DFT results

formula & symmetry & system & experimental value & theory & result \\
\hline
SnGeTe2 & R3m & temperature: 300 & - & Boltzmann equation in r2SCAN & lattice thermal conductivity (κxx + κyy + κzz)/3 at 300 K (r2SCAN, BTE) 1.49 W/m-K; smallest eigenvalue of the κL tensor at 300 K (r2SCAN-BTE) 0.91 W/m-K; lattice thermal conductivity anisotropy ratio κ_max/κ_min at 300 K (BTE, r2SCAN) 1.97; average phonon linewidth-to-frequency ratio at 300 K from the Boltzmann transport equation with r2SCAN 3.11 %; proportion of κL due to wave-like phonon tunnelling at 300 K (Boltzmann equation, r2SCAN) 9.15 % \\
tetragonal CdZnBr4 & I4_1cd & temperature: 300 & - & Boltzmann equation in r2SCAN+rVV10 & lattice thermal conductivity (κxx + κyy + κzz)/3 at 300 K (r2SCAN, BTE) 0.29 W/m-K; smallest eigenvalue of the κL tensor at 300 K (r2SCAN-BTE) 0.29 W/m-K; lattice thermal conductivity anisotropy ratio κ_max/κ_min at 300 K (BTE, r2SCAN) 1.07; mean phonon Γ/ω (r2SCAN+vdW, 300 K) 4.5 %; coherence fraction κC/(κP + κC) at 300 K in vdW-corrected r2SCAN 48 % \\
beta-Y2Si2O7 & - & temperature: 300 & thermal conductivity 6.3 W/(m K) (polycrystal, 295 K, steady-state thermoreflectance) & Boltzmann equation in r2SCAN & lattice thermal conductivity (κxx + κyy + κzz)/3 at 300 K (r2SCAN, BTE) 8.44 W/m-K; smallest eigenvalue of the κL tensor at 300 K (r2SCAN-BTE) 6.35 W/m-K; lattice thermal conductivity anisotropy ratio κ_max/κ_min at 300 K (BTE, r2SCAN) 1.68; average phonon linewidth-to-frequency ratio at 300 K from the Boltzmann transport equation with r2SCAN 1.86 %; proportion of κL due to wave-like phonon tunnelling at 300 K (Boltzmann equation, r2SCAN) 3.48 % \\
trigonal Be7SnTe8 & P3m1 & temperature: 300 & - & Boltzmann equation in r2SCAN+rVV10 & lattice thermal conductivity (κxx + κyy + κzz)/3 at 300 K (r2SCAN, BTE) 11.52 W/m-K; lowest directional κL at 300 K (r2SCAN+vdW) 2.64 W/m-K; κL,max/κL,min (r2SCAN+vdW, 300 K) 6.1; mean phonon Γ/ω (r2SCAN+vdW, 300 K) 0.5 %; proportion of κL due to wave-like phonon tunnelling at 300 K (Boltzmann equation, r2SCAN) 2.00 % \\
tetragonal MgBeSe2 & I-42d & temperature: 300 & - & Boltzmann equation in r2SCAN+rVV10 & lattice thermal conductivity (κxx + κyy + κzz)/3 at 300 K (r2SCAN, BTE) 18.59 W/m-K; lowest directional κL at 300 K (r2SCAN+vdW) 17 W/m-K; lattice thermal conductivity anisotropy ratio κ_max/κ_min at 300 K (BTE, r2SCAN) 1.14; average phonon linewidth-to-frequency ratio at 300 K from the Boltzmann transport equation with r2SCAN 0.59 %; proportion of κL due to wave-like phonon tunnelling at 300 K (Boltzmann equation, r2SCAN) 0.80 % \\
triclinic Cu2ZnGeTeS3 & P1 & temperature: 300 & - & Boltzmann equation in r2SCAN & lattice thermal conductivity (κxx + κyy + κzz)/3 at 300 K (r2SCAN, BTE) 6.25 W/m-K; smallest eigenvalue of the κL tensor at 300 K (r2SCAN-BTE) 5.90 W/m-K; lattice thermal conductivity anisotropy ratio κ_max/κ_min at 300 K (BTE, r2SCAN) 1.09; average phonon linewidth-to-frequency ratio at 300 K from the Boltzmann transport equation with r2SCAN 2.77 %; proportion of κL due to wave-like phonon tunnelling at 300 K (Boltzmann equation, r2SCAN) 1.74 % \\
tetragonal K2ZnSnTe4 & I-42m & temperature: 300 & - & Boltzmann equation in r2SCAN+rVV10 & lattice thermal conductivity (κxx + κyy + κzz)/3 at 300 K (r2SCAN, BTE) 1.54 W/m-K; smallest eigenvalue of the κL tensor at 300 K (r2SCAN-BTE) 1.03 W/m-K; lattice thermal conductivity anisotropy ratio κ_max/κ_min at 300 K (BTE, r2SCAN) 2.51; mean phonon Γ/ω (r2SCAN+vdW, 300 K) 2.3 %; coherence fraction κC/(κP + κC) at 300 K in vdW-corrected r2SCAN 4.00 % \\
half-Heusler HfNiSn & F-43m & temperature: 300 & thermal conductivity 6.7 W/(m K) (300 K) & Boltzmann equation in r2SCAN & lattice thermal conductivity (κxx + κyy + κzz)/3 at 300 K (r2SCAN, BTE) 19.05 W/m-K; smallest eigenvalue of the κL tensor at 300 K (r2SCAN-BTE) 19.05 W/m-K; lattice thermal conductivity anisotropy ratio κ_max/κ_min at 300 K (BTE, r2SCAN) 1.00; average phonon linewidth-to-frequency ratio at 300 K from the Boltzmann transport equation with r2SCAN 0.53 %; proportion of κL due to wave-like phonon tunnelling at 300 K (Boltzmann equation, r2SCAN) 0.41 % \\
tetragonal MgCdZn2Se4 & I-4 & temperature: 300 & - & Boltzmann equation in r2SCAN+rVV10 & lattice thermal conductivity (κxx + κyy + κzz)/3 at 300 K (r2SCAN, BTE) 7.02 W/m-K; smallest eigenvalue of the κL tensor at 300 K (r2SCAN-BTE) 6.59 W/m-K; lattice thermal conductivity anisotropy ratio κ_max/κ_min at 300 K (BTE, r2SCAN) 1.10; mean phonon Γ/ω (r2SCAN+vdW, 300 K) 1.2 %; proportion of κL due to wave-like phonon tunnelling at 300 K (Boltzmann equation, r2SCAN) 1.36 % \\
orthorhombic Ge3As4 & Pnma & temperature: 300 & - & Boltzmann equation in r2SCAN & lattice thermal conductivity (κxx + κyy + κzz)/3 at 300 K (r2SCAN, BTE) 11.16 W/m-K; κ_lat along the lowest-conductivity axis (T = 300 K, r²SCAN) 1.98 W/m-K; maximum-to-minimum directional phonon thermal conductivity ratio at 300 K from the r²SCAN functional 13.2; mean relative phonon linewidth at 300 K (r2SCAN) 0.4 %; proportion of κL due to wave-like phonon tunnelling at 300 K (Boltzmann equation, r2SCAN) 0.48 % \\
cubic AlF3 & Im-3 & temperature: 300, grain: 1 & AlF3 (phase not stated): thermal conductivity 0.31 W/(m K) (cross-plane, 0.194-0.544 um film on sapphire) & Boltzmann equation in r2SCAN & lattice thermal conductivity (κxx + κyy + κzz)/3 at 300 K (r2SCAN, BTE) 15.13 W/m-K; smallest eigenvalue of the κL tensor at 300 K (r2SCAN-BTE) 15.13 W/m-K; lattice thermal conductivity anisotropy ratio κ_max/κ_min at 300 K (BTE, r2SCAN) 1.00; average phonon linewidth-to-frequency ratio at 300 K from the Boltzmann transport equation with r2SCAN 1.24 %; proportion of κL due to wave-like phonon tunnelling at 300 K (Boltzmann equation, r2SCAN) 7.51 %; average lattice thermal conductivity at 300 K for a grain size of 1 nm (BTE, r2SCAN) 2.81 W/m-K \\
zircon-type YAsO4 & - & temperature: 300 & - & Boltzmann equation in r2SCAN & lattice thermal conductivity (κxx + κyy + κzz)/3 at 300 K (r2SCAN, BTE) 13.45 W/m-K; smallest eigenvalue of the κL tensor at 300 K (r2SCAN-BTE) 11.15 W/m-K; lattice thermal conductivity anisotropy ratio κ_max/κ_min at 300 K (BTE, r2SCAN) 1.62; average phonon linewidth-to-frequency ratio at 300 K from the Boltzmann transport equation with r2SCAN 1.20 %; proportion of κL due to wave-like phonon tunnelling at 300 K (Boltzmann equation, r2SCAN) 3.23 % \\
rhombohedral CsLuMg6S8 & R-3m & temperature: 300 & - & Boltzmann equation in r2SCAN & lattice thermal conductivity (κxx + κyy + κzz)/3 at 300 K (r2SCAN, BTE) 8.00 W/m-K; κ_lat along the lowest-conductivity axis (T = 300 K, r²SCAN) 3.21 W/m-K; maximum-to-minimum directional phonon thermal conductivity ratio at 300 K from the r²SCAN functional 3.2; mean relative phonon linewidth at 300 K (r2SCAN) 1.0 %; proportion of κL due to wave-like phonon tunnelling at 300 K (Boltzmann equation, r2SCAN) 1.80 % \\
monoclinic Tl2AgAl3Si3O12 & Cc & temperature: 300 & - & Boltzmann equation in r2SCAN & lattice thermal conductivity (κxx + κyy + κzz)/3 at 300 K (r2SCAN, BTE) 1.08 W/m-K; smallest eigenvalue of the κL tensor at 300 K (r2SCAN-BTE) 1.01 W/m-K; lattice thermal conductivity anisotropy ratio κ_max/κ_min at 300 K (BTE, r2SCAN) 1.13; mean relative phonon linewidth at 300 K (r2SCAN) 3.5 %; proportion of κL due to wave-like phonon tunnelling at 300 K (Boltzmann equation, r2SCAN) 44.49 % \\
orthorhombic MgAl2Nb4O10 & Pnnm & temperature: 300 & - & Boltzmann equation in r2SCAN & lattice thermal conductivity (κxx + κyy + κzz)/3 at 300 K (r2SCAN, BTE) 34.12 W/m-K; smallest eigenvalue of the κL tensor at 300 K (r2SCAN-BTE) 5.66 W/m-K; lattice thermal conductivity anisotropy ratio κ_max/κ_min at 300 K (BTE, r2SCAN) 10.04; average phonon linewidth-to-frequency ratio at 300 K from the Boltzmann transport equation with r2SCAN 0.59 %; proportion of κL due to wave-like phonon tunnelling at 300 K (Boltzmann equation, r2SCAN) 1.04 % \\